First-principles data

According to DFT (r2SCAN), Sc2ZrNi9 in P63/mmc has a nearest-neighbour Ni–Ni distance of 2.37 angstrom, a shortest Sc–Ni distance of 2.72 angstrom and a shortest Zr–Ni distance of 2.75 angstrom. According to DFT (r2SCAN), Pd3 S2 in R32 has a pressure dependence ∂ν<sub>i</sub>/∂P of the highest-frequency vibration of 6.1 cm-1/GPa, a −∂ln ν/∂ln V for the topmost phonon mode of 2.42, a lowest Grüneisen parameter among modes from 50 cm-1 upward of 1.15 and a bulk modulus of 113 GPa. At the DFT (r2SCAN) level, Cu2 Sb3 U3 in P6<sub>3</sub>/mmc shows a shortest Cu–Sb distance of 2.67 angstrom, a shortest U–Cu distance of 2.91 angstrom and a shortest U–Sb distance of 3.18 angstrom. According to hybrid DFT (HSE06), Rb3MgF6 in I4/m has a calculated minimum direct energy gap of 0.29 eV. According to DFT (r2SCAN), Ir2 Y5 in C2/c has an elastic stiffness C44 of 36.0 GPa, an elastic stiffness C55 of 33.4 GPa, an elastic stiffness C66 of 13.5 GPa, an elastic stiffness C15 of 1.1 GPa, an elastic stiffness C25 of -4.4 GPa and an elastic stiffness C35 of -1.8 GPa. At the PET-OMAD-S (machine-learned potential) level, Pb5 Si3 in Cm (remark: without LO-TO splitting) shows an ω<sub>max</sub>(Γ) of 287 cm⁻¹. According to r²SCAN+rVV10, the 121Sb Mössbauer resonance in As1 Bi1 Sb2 Sr6 in P2<sub>1</sub>/c has a Sb isomer shift relative to InSb of 1.08 mm/s, an antimony nuclear quadrupole coupling e²Qq of 2.69 mm/s, a V<sub>zz</sub> at the Sb nucleus of -6.14 ×10²¹ V/m² and an electric field gradient asymmetry η at the antimony nucleus of 0.56. At the DFT (r2SCAN) level, B4 H16 Na1 Y1 in C222<sub>1</sub> shows a V<sub>zz</sub> at the Na nucleus of -0.79 ×10²¹ V/m², an electric field gradient asymmetry η at the sodium nucleus of 0.65, a magnitude of the Na quadrupole coupling constant of 1.99 MHz, a highest-frequency Na NQR line of 1.07 MHz, a V<sub>zz</sub> at the Y nucleus of -1.47 ×10²¹ V/m² and an electric field gradient asymmetry η at the yttrium nucleus of 0.44. According to DFT (r2SCAN), Ca3 Hf2 N6 Zr1 in C2/m has an average on-site IFC (Ca) of 158 N/m, an average on-site IFC (Hf) of 272 N/m, an average on-site IFC (Zr) of 270 N/m and an average on-site IFC (N) of 184 N/m. According to DFT (r2SCAN), Ga2 La2 Pd3 Pt1 in P3m1 has an elastic stiffness C11 of 164 GPa, an elastic stiffness C12 of 89.7 GPa, an elastic stiffness C13 of 67.2 GPa, an elastic stiffness C33 of 114 GPa, an elastic stiffness C44 of 26.8 GPa and an elastic stiffness C14 of 0.0 GPa. At the r²SCAN+SOC level, Ag1 Cu2 Se4 V1 in P-42m (remark: The undoped crystal's own electrons and holes change the coefficient by 10 μV/K or more up to 10¹⁹ per cm³ at 900 K, and the second set's often at heavier doping and lower temperature too. Those values hang on the gap, and on giving electrons and holes the same relaxation time. r2SCAN usually makes a gap too narrow. HSE06 gives these bands a gap of 1.59 eV) shows a S<sub>undoped</sub>(600 K) of 546 μV/K and a S<sub>undoped</sub>(900 K) of 411 μV/K. According to MS1, Cd1 Cu1 O2 in I-42d has a D(E) averaged from about 0.2 eV below to about 0.2 eV above E<sub>F</sub> of 0.379 states/eV per atom, a degree of spin polarisation around E<sub>F</sub> of -97.09 % and a largest local magnetic moment (spin contribution) of 0.635 μ_B. According to r²SCAN+rVV10, P4<sub>2</sub>/mnm MgF<sub>2</sub> (110) on top of Pm-3m SrTiO<sub>3</sub> (100) has a work of separation (WoS) of 0.83 J/m2, a minimum distance across the interface d<sub>min</sub> of 1.99 angstrom and an interface dipole of 0.77 eV. According to DFT (r2SCAN), L21 Rh<sub>2</sub>MnSb has a DOS at E<sub>F</sub> with SOC of 0.56 per eV per atom. According to HSE06+SOC, electrons in Na2(NH3)2B12H12 in P-3m1 has a Seebeck coefficient at 300 K and a carrier concentration of 1e+18 cm⁻³ of -401 μV/K, a Seebeck coefficient at 300 K and a carrier concentration of 1e+19 cm⁻³ of -211 μV/K and a Seebeck coefficient at 300 K and a carrier concentration of 1e+20 cm⁻³ of -67 μV/K. According to r²SCAN+rVV10, C2/m TaSb<sub>2</sub> (10-1) on top of I4/mcm SrS<sub>2</sub> (100) (remark: this method failed a lab check: work of separation) has a work of separation (WoS) of 0.68 J/m2. According to r²SCAN+U, Be4 Cu1 F1 O4 in P3m1 has a κ<sub>L</sub> along a at 300 K (BTE, r2SCAN+U) of 130.50 W/(m·K), a κ<sub>lat</sub>,b (300 K, BTE, r²SCAN+U) of 130.50 W/(m·K), a phonon thermal conductivity in the c direction at 300 K from the BTE with r2SCAN+U force constants of 35.15 W/(m·K), a largest eigenvalue of κ<sub>lat</sub> (r2SCAN+U, phonon BTE, T = 300 K) of 130.50 W/(m·K), a mean free path at which the normalized cumulative κ<sub>ph</sub> reaches 0.5 at 300 K in r²SCAN+U BTE calculations of 56.5 nm and a directionally averaged isotopically pure lattice thermal conductivity κ<sub>lat</sub> at 300 K from the Boltzmann transport equation with r²SCAN+U of 102.14 W/(m·K). At the DFT (r2SCAN) level, Mn4 Rh1 S8 in R3m shows a modulus of rigidity of 27 GPa and an E-modulus of 72 GPa. According to r²SCAN+U, Ba4Co6F19 in C2 has a 5p orbital population per Ba atom (occupied states) of 6.0, a mean energy of the filled barium 5p states measured from the valence band edge of -13.15 eV, a 3d orbital population per Co atom (occupied states) of 7.3, a mean energy of the filled cobalt 3d states measured from the valence band edge of -4.05 eV, a 2p orbital population per F atom (occupied states) of 5.7 and a mean energy of the filled fluorine 2p states measured from the valence band edge of -6.27 eV. According to DFT (r2SCAN), the Hf 4f core level of ordered Hf<sub>0.75</sub>Ti<sub>0.25</sub>O<sub>2</sub> in I-42m (reference: hafnium, in space group 194) has a binding energy E<sub>B</sub> (E<sub>VBM</sub> = 0) of 14.31 eV, a core-level shift of 0.11 eV, an initial-state CLS of -1.72 eV and a screening correction to the initial-state core-level shift of 1.84 eV. According to PET-OMat-S (machine-learned potential), cubic Ni<sub>4</sub>N (-0.8% biaxial strain in the (001) plane) has a strain energy per atom of 1.543 meV/atom and a mean biaxial stress (tension positive) of -3.028 GPa. According to DFT (r2SCAN), As2 P1 Se3 Y6 in C2/m has an Y-4d N(E<sub>F</sub>) per eV per Y atom of 0.56, an As-4s N(E<sub>F</sub>) per eV per As atom of 0.004, an As-4p N(E<sub>F</sub>) per eV per As atom of 0.075, a P-3p N(E<sub>F</sub>) per eV per P atom of 0.052 and a Se-4p N(E<sub>F</sub>) per eV per Se atom of 0.074. According to r²SCAN+rVV10, As2 Sb3 Se1 Y6 in C2/m has a cell volume per atom of 26.8 Å^3/atom. According to DFT (r2SCAN), Ga3 Hf3 Ru1 in Cmcm has a 5d orbital population per Hf atom (occupied states) of 3.0, an occupied Hf 5d band centre relative to E<sub>F</sub> of -2.12 eV, a 4d orbital population per Ru atom (occupied states) of 7.3, an occupied Ru 4d band centre relative to E<sub>F</sub> of -2.61 eV, a 4s orbital population per Ga atom (occupied states) of 1.0 and an occupied Ga 4s band centre relative to E<sub>F</sub> of -7.32 eV. According to r²SCAN+rVV10, ZnIn2Cl2F2 in C2/m has a mean net atomic charge of Zn from Bader analysis of 1.32 e, a mean net atomic charge of In from Bader analysis of 0.85 e, a mean net atomic charge of Cl from Bader analysis of -0.69 e and a mean net atomic charge of F from Bader analysis of -0.82 e. At the DFT (r2SCAN) level, LaB2C2 in I4/mcm shows a density of electronic states at ε<sub>F</sub> of 0.16 per eV per atom. At the r²SCAN+rVV10 level, Ba2 Hg1 P1 Sb1 in P2<sub>1</sub>/m shows a 5p orbital population per Ba atom (occupied states) of 6.0, a mean energy of the filled barium 5p states measured from the valence band edge of -13.65 eV, a 5d orbital population per Hg atom (occupied states) of 9.9, a mean energy of the filled mercury 5d states measured from the valence band edge of -7.66 eV, a 5s orbital population per Sb atom (occupied states) of 1.8 and a mean energy of the filled antimony 5s states measured from the valence band edge of -9.00 eV. At the optB88-vdW level, rocksalt NbC in Fm-3m shows a cell volume per atom of 11.3 Å^3/atom. When NbC (Fm-3m) is measured, the volume is 11.16 Å³/atom (diffraction). According to HSE06+SOC, As1 In1 Se3 in C2/m has a conductivity-to-relaxation-time ratio (undoped, most conductive direction, 600 K) of 0.0076 ×10¹⁸ per Ω m s, a conductivity-to-relaxation-time ratio (undoped, most conductive direction, 900 K) of 0.20 ×10¹⁸ per Ω m s, a second-largest principal value of intrinsic σ/τ at 600 K of 0.0016 ×10¹⁸ per Ω m s and a second-largest principal value of intrinsic σ/τ at 900 K of 0.038 ×10¹⁸ per Ω m s. According to hybrid DFT (HSE06), a vanadium vacancy (Vac<sub>V</sub>) in β-AgVO<sub>3</sub> in Cm (site 2a at 0.87 0 0.3) (remark: further charges may be stable) has a (−/2−) CTL above the VBM of 2.23 eV, a (−/2−) CTL below the CBM of 0.62 eV, a (2−/4−) CTL above the VBM of 2.60 eV and a (2−/4−) CTL below the CBM of 0.25 eV. At the PET-MAD-S 1.6+D3(BJ) (machine-learned potential) level, Mg2HgZnSe4 in I-42m shows a bulk elastic modulus of 52 GPa. At the r²SCAN+rVV10 shifted to the HSE06 gap level, Fr1 I6 K5 in C2/m shows a RI (long-wavelength limit) of 1.73, an electronic dielectric constant of 2.98, an optical constant n at 589 nm of 1.76, a long-wavelength refractive-index anisotropy of 0.001, a birefringence Δn at 589 nm of 0.001 and an Abbe number of 27.